{"formula": "K2Mo2O7", "sg": "#2", "xc": "r2SCAN shifted to the HSE06 gap", "direct absorption edge (α = 1 μm⁻¹) [eV]": 4.88, "calculated onset–gap separation (E_onset − E_gap) [eV]": 0.01, "direct absorption edge (α = 10 μm⁻¹) [eV]": 5.21, "direct-transition absorption coefficient α(589 nm) [per μm]": 0.00, "η_max of an ideal 0.5 μm thick solar cell (direct transitions only) [%]": 0.0}
{"formula": "BaTe8Zr4", "sg": "#166", "xc": "r2SCAN+rVV10", "volume per atom [A^3/atom]": 35.9}
{"formula": "Br2Pd", "sg": "#15", "xc": "r2SCAN+rVV10", "shear modulus [GPa]": 7.1, "Young's modulus [GPa]": 18.6, "ν": 0.31, "mass density [g/cm3]": 5.50, "bulk modulus under hydrostatic loading [GPa]": 15.4, "universal elastic anisotropy (AU)": 2.3, "expt.": "Br2Pd (amorphous): density = 5.173 g/cm³ (288 K)"}
{"formula": "Hf2K2N3O2Y", "sg": "#166", "xc": "DFT (r2SCAN)", "B0 [GPa]": 121}
{"formula": "AlGa2P3", "sg": "#119", "case": "+0.75% biaxial strain in the (001) plane", "xc": "DSH", "calculated bandgap [eV]": 2.26}
{"formula": "Hg2ORb4", "sg": "#12", "xc": "DFT (r2SCAN)", "N(EF) including spin-orbit coupling [per eV per atom]": 0.24}
{"formula": "chalcopyrite CuInS2", "sg": "I-42d", "case": "S on In's site", "xc": "r2SCAN with HSE06 band edges", "emission linewidth at 300 K for electron capture by the +1 charge state [eV]": 0.23}
{"formula": "C12H21NO4", "sg": "#1", "xc": "r2SCAN+rVV10", "shear modulus [GPa]": 5.2, "Young's modulus [GPa]": 13.3, "ν": 0.28, "mass density [g/cm3]": 1.28, "bulk modulus under hydrostatic loading [GPa]": 9.4, "universal elastic anisotropy (AU)": 4.2}
{"formula": "GeSn3", "sg": "#115", "case": "neutral vacant tin site, site 1a at 0 0 0, Sn-rich", "xc": "DFT (r2SCAN)", "defect formation enthalpy ΔHf [eV]": 1.75}
{"formula": "KTaI6", "sg": "F-43m", "xc": "r2SCAN+rVV10", "distance to the convex hull [meV/atom]": 60, "energy of cohesion [eV atom⁻¹]": 3.01, "mass density [g/cm3]": 4.56, "formation enthalpy with spin-orbit coupling [eV atom⁻¹]": -0.751}
{"formula": "fergusonite CeNbO4", "xc": "hybrid DFT (HSE06)", "calculated bandgap [eV]": 2.90, "expt.": "band gap = 3.25 eV (monoclinic fergusonite, powder, 300 K, diffuse reflectance)"}
{"formula": "P6Sc5Y", "sg": "#12", "xc": "DFT (r2SCAN)", "free-carrier plasma energy without interband screening [eV]": 2.53, "lowest volume plasmon energy Ep [eV]": 0.62, "width of the transparency window above the plasmon [eV]": 0.26, "solar absorptance of an opaque sample [%]": 59, "daylight transmission at 10 nm thickness [%]": 34, "spectral extent of optical hyperbolicity [eV]": 0.00}
{"formula": "AlGa2V3", "sg": "#65", "xc": "r2SCAN + spin-orbit coupling", "magneto-crystalline anisotropy energy density K_MCA [MJ/m³]": 0.51, "magnetic anisotropy energy (MAE) [meV per magnetic atom]": 0.092}
{"formula": "HfIr6Sc4Ti", "sg": "#12", "case": "-1% biaxial strain in the (100) plane", "xc": "DFT-PBEsol", "remark": "without LO-TO splitting", "maximum zone-center phonon frequency (no LO-TO splitting) [1/cm]": 301}
{"formula": "LaHCl2", "sg": "P63/mmc", "xc": "r2SCAN+rVV10", "mass density [g/cm3]": 3.87, "decomposition energy (negative if stable) [meV/atom]": -7, "energy of cohesion [eV atom⁻¹]": 4.46}
{"formula": "AgAu4Ba2Si3", "sg": "#115", "xc": "DFT (r2SCAN)", "Ba 5d partial density of states at the Fermi level per eV per Ba atom": 0.44, "Ag 4d partial density of states at the Fermi level per eV per Ag atom": 0.042, "Au 5d partial density of states at the Fermi level per eV per Au atom": 0.12, "Si 3p partial density of states at the Fermi level per eV per Si atom": 0.56}
{"formula": "CdClF2K", "sg": "#123", "xc": "DFT (r2SCAN)", "energy separation between the two highest valence bands [eV]": 0.00}
{"formula": "C5Nb2Si2Zr", "sg": "#156", "xc": "DFT-PBEsol", "E_form [eV atom⁻¹]": 0.03}
{"formula": "HfPdP", "sg": "P-62m", "case": "on the lattice of HfPdAs", "xc": "AM05", "electronic DOS in a window of about ±0.2 eV centered on the Fermi energy [states/eV per atom]": 0.579}
{"formula": "Y5Ru2O12", "sg": "C2/m", "xc": "mBEEF", "calculated maximum gap around the Fermi energy [eV]": 0.742, "calculated electronic gap between occupied and empty levels [eV]": 0.742}
{"formula": "β-Ga2O3", "sg": "C2/m", "case": "interstitial Cu", "xc": "hybrid DFT (HSE06)", "emission linewidth at 300 K for electron capture by the +2 charge state [eV]": 0.71}
{"formula": "Cu2S3Si", "sg": "#44", "xc": "DFT-PBEsol", "G_VRH [GPa]": 37.37, "Young's modulus E in the Hill approximation [GPa]": 99.00, "ν (Hill average)": 0.325, "longitudinal wave speed cL in a polycrystal [km/s]": 5.943, "transverse sound velocity vt of the polycrystalline aggregate [km/s]": 3.029}
{"formula": "CsCu3O2", "sg": "P-3m1", "case": "(0001) surface", "xc": "DFT (r2SCAN)", "remark": "may be polar", "surface energy σ [J/m²]": 0.65}
{"formula": "KLiMnSe2", "sg": "I-4m2", "xc": "r2SCAN shifted to the HSE06 gap", "static refractive index n(0)": 2.14, "optical permittivity ε_opt": 4.58, "refractive index at 589 nm": 2.25, "long-wavelength birefringence": 0.091, "Δn(589 nm)": 0.123, "Abbe number": 13}
{"formula": "Cs2NbS2Te", "sg": "#12", "xc": "r2SCAN+rVV10", "distance to the convex hull [meV/atom]": 57, "energy of cohesion [eV atom⁻¹]": 4.13, "mass density [g/cm3]": 3.97, "formation enthalpy with spin-orbit coupling [eV atom⁻¹]": -1.302}
{"formula": "La3O3Sb", "sg": "#12", "case": "conduction electrons", "xc": "r2SCAN + spin-orbit coupling", "remark": "The undoped crystal's own electrons and holes change the coefficient by 10 μV/K or more up to 10¹⁹ per cm³ at 900 K, and the second set's often at heavier doping and lower temperature too. Those values, of which some even have their sign reversed, hang on the gap, and on giving electrons and holes the same relaxation time. r2SCAN usually makes a gap too narrow. HSE06 gives these bands a gap of 1.26 eV", "maximum power factor per unit relaxation time (PF/τ) at 300 K [×10¹⁰ W/(m K² s)]": 11, "maximum power factor per unit relaxation time (PF/τ) at 600 K [×10¹⁰ W/(m K² s)]": 23, "maximum power factor per unit relaxation time (PF/τ) at 900 K [×10¹⁰ W/(m K² s)]": 29}
{"formula": "AuCuSn2U2", "sg": "#187", "case": "gallium incorporated on the tin sublattice (next to 2 Au, 3 Cu and 6 U), 16.7% Ga", "xc": "DFT-PBEsol", "lattice constant a [Å]": 4.863, "c [Å]": 5.805, "average of the 11 shortest interatomic distances from the doping site [Å]": 2.923, "change in average atomic volume [%]": -1.679}
{"formula": "Na2ZnGeO4", "sg": "Pc", "xc": "r2SCAN+rVV10", "shear modulus [GPa]": 28, "Young's modulus [GPa]": 76}
{"formula": "AgNi5Zn6", "sg": "#65", "xc": "DFT (r2SCAN)", "interband contribution to ε2 at 3 eV": 8.1, "interband contribution to ε2 at 5 eV": 6.1}
{"formula": "F3Mn", "sg": "#55", "xc": "r2SCAN+U", "hole effective mass along the c axis [m₀]": 1.4, "effective hole mass parallel to a [m₀]": 2.3, "m*h,b [m₀]": 2.3}
{"formula": "As8Ba12Mg2Te4Zr", "sg": "#3", "xc": "r2SCAN+rVV10", "E_form [eV atom⁻¹]": -1.51}
{"formula": "C9H7IN2O", "sg": "#2", "xc": "r2SCAN+rVV10", "volume per atom [A^3/atom]": 11.4, "expt.": "volume = 12.28 Å³/atom (293 K, diffraction)"}